Calculated properties

Compound, Symmetry, System, Functional, Remark, Result, measured
NiAs-type PtSb, "P63/mmc, #194", -, DFT (PBEsol), -, E_form -0.41 eV per atom, "formation enthalpy = -105 kJ/mol, or -0.545 eV/atom (298.15 K, direct synthesis calorimetry)"
WFe2Ni5, "I4/mmm, #139", -, SCAN+rVV10, -, total magnetic moment per atom 0.72 μB/atom, -
La2HfN2Se2, I4/mmm, -, r2SCAN meta-GGA, -, volume 20.1 Å3/atom, -
Gd3AcV4O16, "C222, #21", Mössbauer hyperfine parameters of 155Gd, r2SCAN meta-GGA, -, average isomer shift relative to the SmPd3 source 0.62 mm/s, -
wurtzite aluminium nitride, "P63mc, #186", (Zn_Al + Zn_Al) complex, r2SCAN meta-GGA, -, charge-state transition level (0/+) referenced to the VBM -0.08 eV; charge-state transition level (-/0) referenced to the VBM 0.46 eV; charge-state transition level (2-/-) referenced to the VBM 1.47 eV, -
cadmium phosphorus triselenide, "R-3, #148", -, r²SCAN+rVV10, -, elastic stiffness C11 86.5 GPa; elastic stiffness C12 30.8 GPa; elastic stiffness C13 9.6 GPa; elastic stiffness C33 28.6 GPa; elastic stiffness C44 8.9 GPa; elastic stiffness C14 -0.3 GPa, -
LiC5H3O2N4·2H2O, "P1, #1", free holes, HSE06 + spin-orbit coupling, "The holes are so heavy that they may hop rather than move in bands, which the calculation assumes", peak thermoelectric power factor per relaxation time at 300 K 6.0 ×10¹⁰ W/(m K² s); peak thermoelectric power factor per relaxation time at 600 K 5.4 ×10¹⁰ W/(m K² s); peak thermoelectric power factor per relaxation time at 900 K 4.1 ×10¹⁰ W/(m K² s), -
a-Sb42Se58 (at.%), -, -, r²SCAN with HSE06's shift, a learned potential made the glass, refractive index at a wavelength of 1550 nm 3.423, -
AgAuAl2Te4, "I-4, #82", 300 K, r²SCAN+rVV10, -, lattice component of thermal conductivity (κ_l) 0.45 W m⁻¹ K⁻¹; isotopically pure κ_ph 0.45 W m⁻¹ K⁻¹; lattice thermal conductivity at a grain size of 100 nm 0.39 W m⁻¹ K⁻¹; lattice thermal diffusivity 0.35 mm²/s; constant-volume heat capacity 1.31 MJ/(m³ K); heat-capacity-weighted anharmonic phonon linewidth as a percentage of frequency 7.7, -
Zr3Sn (001), "Cmcm, #63", t_film = 10.3 Å, HSE06 hybrid DFT, -, density of electronic states g(E) within roughly 0.2 eV on either side of the Fermi level 0.887 states/eV per atom, -
PtAuIn4, "P4/mmm, #123", -, r2SCAN meta-GGA, "metallic, and in good metals electrons carry most of the heat", Pugh's ratio B/G 3.10; longitudinal sound velocity 3.51 km s⁻¹; speed of sound (transverse waves) 1.67 km s⁻¹; average sound velocity 1.88 km s⁻¹; Debye temp. 197 K; minimum phonon thermal conductivity 0.48 W m⁻¹ K⁻¹, -
TaVWRu, "P4mm, #99", -, HSE06 hybrid DFT, -, lowest zone-center optical phonon frequency (negative if imaginary) 129.6 cm-1, -
Mg16HfGe8Si7N32, Cm, -, r²SCANh, -, theoretical VBM–CBM gap 3.87 eV, -
C9H9NO2, "P-1, #2", -, r²SCAN+rVV10, -, Pugh's ratio B/G 2.22; longitudinal sound velocity 3.76 km s⁻¹; speed of sound (transverse waves) 1.99 km s⁻¹; average sound velocity 2.23 km s⁻¹; Debye temp. 323 K; minimum phonon thermal conductivity 1.0 W m⁻¹ K⁻¹, -
C2H9BKN, "P21/c, #14", -, r²SCAN+rVV10, -, volume 9.5 Å3/atom, "volume = 10.19 Å³/atom (173 K, diffraction)"
a-(TiO2)0.693(Ta2O5)0.307, -, -, r2SCAN meta-GGA, a learned potential made the glass, total dielectric constant (electronic + ionic) 21.898, -
CrB-type niobium monoboride, "Cmcm, #63", -, r2SCAN meta-GGA, -, unscreened plasma frequency 4.9 eV; Fermi velocity v_F (rms) 0.68 ×10⁶ m/s; density of states at the Fermi level for both spins 0.23 per eV per atom; electron-phonon coupling parameter λ_ep 0.25; transport electron-phonon coupling constant 0.25; phonon energy at which the cumulative transport electron-phonon coupling reaches half its total 30 meV, -
TiAu2, "I4/mmm, #139", (100)-plane biaxial strain: +2.4%, MACE-MPA-0 (machine-learned potential), -, lowest zone-center optical phonon frequency (negative if imaginary) 99.79 cm-1, -
Ti6CrCo5, "Cmmm, #65", -, r2SCAN meta-GGA, -, shear modulus 86 GPa; elastic modulus (E) 219 GPa, -
KAl2GeAs (10-10), "P63mc, #186", -, r²SCAN+rVV10, -, γ_surf 0.63 J/m2, -
CsK4CuO2Se, "P4/mmm, #123", uniaxial strain ∥ [001]: +1.5%, r²SCAN+D3(BJ)-ATM, without LO-TO splitting, highest Γ-point phonon frequency 631 cm-1, -
Sc11Os4, Fm-3m, -, r2SCAN meta-GGA, -, shear modulus 30.8 GPa; elastic modulus (E) 84.4 GPa; ν 0.37; ρ_calc 7.04 g cm⁻³; bulk modulus 107 GPa; A_U 0.10, -
Hf2Mn, "Fd-3m, #227", -, r2SCAN meta-GGA, -, ⟨q_Bader⟩(Hf) 0.69 e; ⟨q_Bader⟩(Mn) -1.38 e, -
V (110) coating on SrO-terminated SrTiO3 (001) (cubic perovskite type), -, -, r²SCAN+rVV10 with HSE06 band edges, -, electron Schottky barrier 0.04 eV, -
La6Ru2PtCl3, "C2/m, #12", -, r²SCAN+rVV10, -, La 5d PDOS per atom integrated over occupied states 2.0; La 5d-band center vs. E_F (occupied states) -2.07 eV; La 4f PDOS per atom integrated over occupied states 0.2; La 4f-band center vs. E_F (occupied states) -2.02 eV; Ru 4d PDOS per atom integrated over occupied states 7.4; Ru 4d-band center vs. E_F (occupied states) -1.91 eV, -
Sr2MgAu4Ge3, "P-4m2, #115", -, r2SCAN meta-GGA, -, "optical dielectric constant (real part, 633 nm) 1.5; imaginary part of the dielectric constant at a wavelength of 633 nm 15", -
BaTa2S4, "Pbcm, #57", -, r²SCAN+rVV10, -, E_form -1.64 eV per atom, -
orthorhombic La-4310, "Cmce, #64", "point defect V_Ni^{×}, 8f site at (0, 0.14, 1.0), Ni-rich conditions", r²SCAN+U, -, defect formation energy 2.85 eV, -
a-O62.5Al25Si12.5, -, "point defect N_i, arithmetic mean over sites", HSE06 hybrid DFT, this method missed its lab check; a learned potential made the glass; HSE06 spreads holes too much in silica; often inside a band, vertical transition level (0 → +1) relative to the valence band maximum -0.18 eV; vertical trap depth below the conduction band edge for q = 0 → +1 5.95 eV, -
Li17Mg18Ni4, I4/mmm, -, DFT (PBEsol), -, E_form -0.03 eV per atom, -
Mg2Pd2Sn, "P4/mbm, #127", -, r2SCAN meta-GGA, -, Pd 4d PDOS per atom integrated over occupied states 9.6; Pd 4d-band center vs. E_F (occupied states) -3.22 eV; Sn 5s PDOS per atom integrated over occupied states 1.6; Sn 5s-band center vs. E_F (occupied states) -7.45 eV; Sn 5p PDOS per atom integrated over occupied states 3.1; Sn 5p-band center vs. E_F (occupied states) -3.17 eV, -
Bi2Cu4S5, R-3m, -, r2SCAN meta-GGA, -, ⟨q_Bader⟩(Bi) 0.97 e; ⟨q_Bader⟩(Cu) 0.59 e; ⟨q_Bader⟩(S) -0.86 e, -